SbCl3 (I-43m); r2SCAN; magnetization M 0.00 μB per atom
SrPdAs (P6₃/mmc, #194); r2SCAN; resistivity ρ at 300 K 31.2 micro-ohm cm
RuO₂ (ruthenium oxide) (P4₂/mnm, #136), using the RhO₂ cell parameters; PBE; calculated band-gap energy 0.00 eV [lab value: unstrained RuO2 (P42/mnm): band gap = 0 eV (a metal, no gap)]
Hf₅Zr₄B₂C₈ (R-3m, #166); r2SCAN; magnetization M 0.00 μB per atom
CrB₂ (chromium diboride) (Fd-3m, #227); PBE; formation enthalpy 0.04 eV per atom [lab value: CrB2 (P6/mmm): formation enthalpy = -130 kJ/mol (298 K)]
NaFeO2 (Pna21); PBE+U; calculated direct band gap 2.89 eV
LuAuAl (P-6m2), no spin; r2SCAN; ρ 11.04 g/cm3; cohesive energy of the solid 4.58 eV per atom; Fermi-level density of states 0.32 per eV per atom
BeGeAs2 (I-42d); r2SCAN; magnetization M 0.00 μB per atom
Mg₂Mn₃O₈ (R-3m, #166); r2SCAN+U (remark: the magnetic order is undecided); largest atom-resolved magnetic moment 2.68 μ_B; μ0M 0.74 T; energy by which FM order is favored over the best competing order -0.3 meV per magnetic atom
LiTaO₃ (lithium tantalate) (Cmcm, #63); HSE06@PBE; calculated band-gap energy 5.57 eV [lab value: LiTaO3 (R3c): band gap = 4.71 eV (UV absorption edge)]
CuZn₂O₃ (I4/mmm, #139); PBEsol+D3(BJ) (remark: doubtful); near-Fermi-level density of states (DOS, window half-width ≈ 0.2 eV) 0.477 states/eV per atom
InSn (P3m1, #156), superlattice period 4 + 4; r2SCAN; near-Fermi-level density of states (DOS, window half-width ≈ 0.4 eV) 0.496 states/eV per atom
Ba₂AsI (R-3m, #166); r2SCAN+rVV10; electron density-of-states effective mass 1.08 mₑ; effective electron mass mn* in the direction of lowest mass 0.44 mₑ; electron effective mass in the heaviest direction 0.45 mₑ; splitting between the lowest and next conduction bands at the conduction band minimum 2.04 eV; density of states effective mass of holes mdh 8.42 mₑ; effective hole mass mh* along the direction of smallest mass 3.09 mₑ
GaSb–GaAs alloy (45% GaAs) doped with Zn to 10^17.8 cm⁻³, grown at 450 °C, anion share 0.5 and a hydrogen partial pressure of 10^−1 bar, with a post-growth anneal at 450 °C; HSE (33% exact exchange) defect energies in mass action; log10 of the free hole concentration p in cm⁻³ 17.75; supersaturation Δμ -0.638 eV
Ca₅Cr₂Sb₆ (Pbam, #55); PBE; magnetization M 0.00 μB per atom
Y₂HfSiO₇ (Cm, #8), ε_[001] = +0.5%, uniaxial; PBE0@PBE; calculated band-gap energy 7.24 eV
Ra₂IrH₄ (I4/mmm, #139); r2SCAN; electrical resistivity of a square nanowire 8 nm wide at 300 K (r2SCAN) 39.4 micro-ohm cm
YAuSi (P6₃mc, #186); PBE; ρ 8.37 g/cm3; signed distance to the hull of all other phases (positive above) -71 meV per atom; cohesive energy of the solid 4.78 eV per atom; Fermi-level density of states 0.45 per eV per atom
Bi₂PtTeSe₄ (P3m1, #156), compare: mixture; LDA against the same mixture; formation energy with respect to competing phases (LDA) 38 meV per atom
NiBe₂ (I4/mmm, #139); r2SCAN; atomic volume 8.5 Å3/atom
InGaS₃ (Ama2, #40); HSE06; calculated direct band gap 2.97 eV [lab value: InGaS3 (P61): band gap = 2.73 eV (imaging spectroscopic ellipsometry)]
Ba₄O₃(O₂) (I4mm, #107); r2SCAN; atomic volume 20.1 Å3/atom
RbCuCl3 (Pbcn); r2SCAN; magnetization M 0.00 μB per atom
CsCu2NbTe4 (Ama2); r2SCAN+rVV10; magnetization M 0.00 μB per atom
AlSb (F-43m); LDA; atomic volume 28.4 Å3/atom [lab value: volume = 28.86 Å³/atom (diffraction)]
CuSe (copper monoselenide) (P4/nmm, #129); r2SCAN; magnetization M 0.00 μB per atom
AlBNP (P3m1, #156), ε_[11-20] = +1%, uniaxial; rSCAN; harmonic mean of the directional hole effective masses 0.374 mₑ
Na₂CaSbH (P4/mmm, #123); HSE06; magnetization M 0.00 μB per atom
CsKSnI₆ (Cm, #8); r2SCAN+rVV10; ρ 4.56 g/cm3; signed distance to the hull of all other phases (positive above) 15 meV per atom; cohesive energy of the solid 2.54 eV per atom
Ba₃Re₂O₉ (R-3m, #166); PBE; calculated band-gap energy 0.00 eV
CdIn₂Cl₆ (P312, #149); the Bethe-Salpeter equation (on r2SCAN's bands); BSE-calculated electron–hole binding energy of the lowest-lying spin-singlet exciton 0.529 eV; energy of the first bright exciton relative to the lowest singlet exciton 0.000 meV; total oscillator strength f_tot of the first bright exciton 0.69 per nm³; singlet–triplet exchange splitting of the lowest exciton 231.3 meV
In₂MnNi (P4/mmm, #123); LDA (remark: doubtful: it includes the strain energy of another functional's geometry); formation enthalpy 0.09 eV per atom